Simulation summary

spinel MnFe2O4 (Fd-3m), start: r²SCAN
functional: G₀W₀@r2SCAN
r2SCAN+G0W0 band gap: 1.29 eV
smallest same-spin direct gap from G0W0 on top of r²SCAN: 1.29 eV
spin splitting of the conduction band edge (r2SCAN+G0W0): 2.08 eV
spin splitting ΔE_VBM (G₀W₀/r²SCAN): 0.58 eV
observed: MnFe2O4 (Fd-3m): optical gap 1.5 eV (nanostructure, 6 nm, diffuse reflectance)